DFT results

Compound	Space group	System	measured	Method	Computed band gap [eV]
orthorhombic V2O5(010) surface	Pmmn	17.3 Å thick	bulk V2O5 (orthorhombic layered (Pmmn)): optical gap = 2.3 eV (single crystal, 300 K, transmission EELS)	DFT-PBE	1.05
Ba2 Na1 O6 Os1	Fm-3m	-	-	DFT-HSE06	0.85
Y2(SO4)3	C222	-	-	DFT-HSE06	7.12
Mg1 P2 Sr2	Cmc21	-	-	DFT-HSE06	1.97
Bi2 Ca1 K4	R-3m	-	-	DFT-HSE06	0.44
B2 Na3 O6 Y1	P21/c	-	-	DFT-r2SCAN	4.27
H4NF	P63mc	-1% biaxial strain in the (0001) plane	-	HSE06@PBE	8.17
Al1 Na1 Si1	P4/nmm	(001) biaxial strain, ε = +1%	unstrained Al1 Na1 Si1 (P4/nmm): band gap = 0 eV (a metal, no gap)	PBE+D3(BJ)	0.00
Cr1 O4 Sb1	Cmmm	-	-	r2SCAN+U	1.63
cubic Na3Sb	Fm-3m	-	Na3Sb (hexagonal, Na3As type, P63/mmc): band gap = 1.1 eV (n-type)	HSE06@PBE	1.09
fluorite-type NiSi2	-	at p = 6 GPa	-	DFT-PBE	0.00
La3Rh4Ge4	I4/mmm	-	-	DFT-r2SCAN	0.00
alpha-GeTe	R3m	+2% biaxial strain in the (0001) plane, other dimensions held	unstrained GeTe (R3m): optical gap = 0.8 eV (crystalline, approximate absorption edge, probably Burstein-shifted above the true gap)	B3LYP	1.45
hexagonal Ge2Sb2Te5	P-3m1	-	optical gap = 0.5 eV (hexagonal)	r2SCAN+D4	0.38
Ba1 Pt1	Fm-3m	-	-	DFT-PBE	0.32
Au1 Cl3 K1	C2/m	-	-	HSEsol	2.00
Bi2 Hf3 Lu2 S12	P1	-	-	DFT-HSE06	2.24
Au1 K3 O2	Pnnm	-	-	DFT-HSE06	3.17
Al2 C2 Nb1 Ti3	P3m1	-	-	DFT-PBEsol	0.00
stannite Cu2CdSnSe4	I-42m	-	band gap = 0.9 eV (stannite, 298 K)	DFT (LDA)	0.00
Ba1 La2 O4	Cmcm	-	-	DFT-r2SCAN	3.06
B1 CaO	-	-	band gap = 7.03 eV	GW (G0W0@PBE)	5.90
Cu4 In1 Li1 Ti2	R-3m	-	-	DFT-r2SCAN	0.00
B2 C2 La1	P4/mbm	(001) biaxial strain, ε = -1%	-	DFT-PBEsol	0.00
As4 B5 O20 Sb1	I-4	-	-	an optimally tuned hybrid with spin-orbit coupling	7.42
B2 Cd3 O6	R-3c	-	-	DD-r2SCANH with spin-orbit coupling	4.69
B4 Ca1 Hg1 O8	P-1	-	-	DFT-HSE06	5.24
Al1 N2 Y1	P3m1	(0001) biaxial strain, ε = +1.5%	-	GW (G0W0@PBE)	2.73
I6 Li2 Zr1	P-31m	-	-	DFT-HSE06	2.21
Al1 As2 B1	P-4m2	+2% (001) biaxial strain, out-of-plane dimension fixed	-	GW (G0W0@PBE)	1.24
zinc-blende GaAs	-	-1.2% axial strain in the [110] direction	unstrained GaAs (zincblende, F-43m): band gap = 1.43 eV	GW (G0W0@PBE)	1.32
Ge1 O2	-	(001)-cut slab, thickness of about 7 Å, with substitution of the outermost Ge by Ti	-	SCAN	1.95